Q: What does r²SCAN give for Sc$_2$FeRu$_5$B$_2$ (P4/mbm)?
A: The formation energy per atom is -0.51 eV per atom.

Task: estimate the r²SCAN result for YAu$_2$ (I4/mmm).
Answer: formation energy per atom -0.93 eV per atom
As measured, it has a formation enthalpy of -253.8 kJ/mol (high-temperature direct synthesis calorimetry).

Q: What does r²SCAN give for Fe$_5$NiRh$_6$ (Cmmm)?
A: The formation energy per atom is -0.20 eV per atom.

Q: What does r²SCAN+rVV10 give for Rh2Cu7 (P-31m)?
A: The formation energy per atom is 0.01 eV per atom.

Task: estimate the r²SCAN+rVV10 result for C$_{36}$H$_{20}$F$_4$N$_{10}$O$_8$ (P$\bar{1}$).
Answer: formation energy per atom -0.06 eV per atom

Task: estimate the r²SCAN result for Ca$_2$CuSi (Amm2).
Answer: formation energy per atom -0.36 eV per atom

Task: estimate the MS-B86bl result for Pb$_3$Sn$_3$Se$_2$Te$_4$ (C2/m).
Answer: formation energy per atom -0.34 eV per atom

Q: What does r²SCAN give for ZrCuZn (Immm)?
A: The formation energy per atom is -0.24 eV per atom.

Task: estimate the r²SCAN+U result for Tl$_3$PbNi$_2$F$_9$ (P$\bar{3}$m1).
Answer: formation energy per atom -2.20 eV per atom

Task: estimate the r²SCAN result for CsNb4O10 (P21/c).
Answer: formation energy per atom -2.82 eV per atom

Task: estimate the PET-OMat-S (machine-learned potential) result for Ca$_2$HgP$_2$ (I4/mmm).
Answer: formation energy per atom -0.81 eV per atom

Task: estimate the PET-OMAD-S (machine-learned potential) result for In$_2$GaAlSb$_4$ (P$\bar{4}$m2).
Answer: formation energy per atom -0.09 eV per atom

Task: estimate the PBEsol result for Pb$_2$CdSnS$_4$ (R$\bar{3}$m).
Answer: formation energy per atom -0.53 eV per atom

Task: estimate the r²SCAN result for VPt$_6$Ag (P4/mmm).
Answer: formation energy per atom -0.30 eV per atom

Task: estimate the r²SCAN result for Rh$_4$SiAs$_3$ (Pm).
Answer: formation energy per atom -0.62 eV per atom

Task: estimate the r²SCAN result for SrZnAsF (P4/nmm).
Answer: formation energy per atom -2.12 eV per atom